orthorhombic CoIrNb2 in Pmn21, No. 31, under biaxial strain of -1.5% in the (010) plane; r²SCAN; volume: 15 A^3/atom
LiAgGa2Te4 in I-42m; r²SCAN; volume: 30 A^3/atom
Sr2ScRuO6 in Fm-3m; r²SCAN (remark: not the ground state); volume: 13 A^3/atom
tetragonal Pt6SbY in P4/mmm, No. 123; r²SCAN; volume: 17 A^3/atom
monoclinic CoNi2Sn4 in C2/m, No. 12; r²SCAN; volume: 18 A^3/atom
Ba2MgO3 in C2/c; r²SCAN; volume: 18 A^3/atom
monoclinic thallium(I) hexafluoroantimonate (TlSbF6) in C2/m, No. 12; GGA-PBEsol; volume: 19 A^3/atom
triclinic PbSe3Ti in P-1, No. 2; r²SCAN; volume: 26 A^3/atom
trigonal LiNaS4Sc2 in P3m1, No. 156, under biaxial strain of -4.5% in the (0001) plane; HSE; volume: 18 A^3/atom
monoclinic Cl3N2Rb4 in C2/c, No. 15; r2SCAN+rVV10; volume: 31 A^3/atom
tetragonal La2N2Ni2SiSn in P4mm, No. 99; PET-OMat-S (machine-learned potential); volume: 17 A^3/atom
CeRePO in P4/nmm; r²SCAN; volume: 16 A^3/atom
monoclinic C8H9F2N3O4 in P21, No. 4; r2SCAN+rVV10; volume: 9 A^3/atom
tetragonal La2P in I4/mmm, No. 139, under biaxial strain of -0.75% in the (001) plane; DFT-LDA; volume: 26 A^3/atom
ErCoZn in Imma; PET-OMat-S (machine-learned potential); volume: 17 A^3/atom
CoZnIn2 in P42/mnm; r²SCAN; volume: 19 A^3/atom
trigonal Cl6GeTlTm in P312, No. 149; r2SCAN+rVV10; volume: 30 A^3/atom
Na2BaO in P4/nmm; r²SCAN; volume: 29 A^3/atom
rhombohedral LiPmS2 in R-3m, No. 166; r²SCAN; volume: 22 A^3/atom
hexagonal CGe3Zr5 in P63/mcm, No. 193; r²SCAN; volume: 18 A^3/atom
orthorhombic AlGaNi in Pnma, No. 62; r²SCAN; volume: 15 A^3/atom
orthorhombic Fe6NbV5 in Cmmm, No. 65; r²SCAN; volume: 13 A^3/atom
orthorhombic AgLi3 in Cmmm, No. 65; r²SCAN; volume: 17 A^3/atom
SbScSe2Te in Cm; r2SCAN+D3(BJ)-ATM; volume: 28 A^3/atom
cubic Co24Pt5 in I-43m, No. 217; r²SCAN; volume: 12 A^3/atom
cubic Br3CsYb in Pm-3m, No. 221; r2SCAN+rVV10; volume: 36 A^3/atom
La2SbSe in R-3m; PET-OMat-S (machine-learned potential); volume: 32 A^3/atom
tetragonal BaGaIr2Sn in P4/nmm, No. 129; r²SCAN; volume: 22 A^3/atom
BaMgS2 in Pmmn; r2SCAN+rVV10; volume: 25 A^3/atom
cubic Al2CuIr in Fm-3m, No. 225; GGA-PBEsol; volume: 13 A^3/atom
rhombohedral bismuth indate (BiInO3) in R3c, No. 161; r2SCAN+rVV10; volume: 14 A^3/atom; vs measured: BiInO3 (Pna21): volume = 13.99 Å³/atom (diffraction)
monoclinic KClO3 in P21/m; vdW-DF2; volume: 18 A^3/atom; vs measured: volume = 17.05 Å³/atom (diffraction)